1. C (Fd-3m), Be on C's site next to Mg on C's site: HSE transition level above valence band (+1/0) 0.36 eV, transition level below conduction band (+1/0) 4.94 eV, transition level above valence band (0/-1) 2.28 eV, transition level below conduction band (0/-1) 3.03 eV, transition level above valence band (-1/-2) 3.17 eV, transition level below conduction band (-1/-2) 2.13 eV
2. orthorhombic Pd9Pb (Cmmm), u: 4.5, double counting: fixed, bands: r2scan, kelvin: 600: r²SCAN+DMFT at 600 K with U = 4.5 eV and a fixed double counting, paramagnetic paramagnet's gap by DMFT 0.0 eV, mass enhancement by DMFT 1.20, paramagnet's largest lasting local moment along one axis by DMFT 0.10 μB, largest instantaneous local moment along one axis by DMFT 0.68 μB
3. tetragonal YNi2B2C (yttrium nickel borocarbide) (I4/mmm): DFT-LDA bulk modulus 214 GPa; vs observed: bulk modulus = 180 GPa (body-centred tetragonal borocarbide, single crystal, resonant ultrasound spectroscopy)
4. orthorhombic CaSiN2 (calcium silicon nitride) (Pbca), point defect P_Si, site 8c at 0.23 0.52 0.81: r²SCAN with HSE06 band edges (remark: further charges may be stable) transition level above valence band (+1/-1) 4.04 eV, transition level below conduction band (+1/-1) 0.71 eV
5. tetragonal Ac2O2Te (I4/mmm): r²SCAN energy of formation -3.28 eV/atom
6. triclinic CaGeO3 (calcium metagermanate) (P-1), point defect Li_Ca, site 2i at 0.28 0.89 0.87: r²SCAN with HSE06 band edges transition level above valence band (0/-1) 1.68 eV, transition level below conduction band (0/-1) 3.54 eV
7. monoclinic CsPu2F8 (C2/m): r²SCAN+U magnetisation 0.58 T, spin polarisation at Fermi level 100 %
8. orthorhombic Hf2Ni3Ga5 (Cmc2_1): r²SCAN volume 14.7 Å³/atom
9. LiLaIn2Br6 (P21/c): r²SCAN+rVV10 quadrupole coupling size (La) 9.02 MHz, highest NQR line (La) 1.89 MHz, field gradient Vzz (In) -1.45 ×10²¹ V/m², field gradient's asymmetry (In) 0.61, quadrupole coupling size (In) 27.0 MHz, highest NQR line (In) 4.37 MHz
10. tetragonal Zr2Ru5Si2Sb (P4/mbm): r²SCAN electrons per atom (filled shells, Sb 5s) 1.4, band centre from the Fermi level (filled shells, Sb 5s) -10.95 eV, electrons per atom (filled shells, Sb 5p) 3.2, band centre from the Fermi level (filled shells, Sb 5p) -4.82 eV
11. double perovskite Cs2AgInF6 (Fm-3m): r²SCAN electrons per atom (filled shells, In 5p) 0.6, band centre from the valence band top (filled shells, In 5p) -4.91 eV, electrons per atom (filled shells, F 2p) 5.7, band centre from the valence band top (filled shells, F 2p) -3.38 eV
12. Bi12SiO20 (I23), (110) surface, ending in Bi over 3 O: r²SCAN surface energy 0.57 J/m2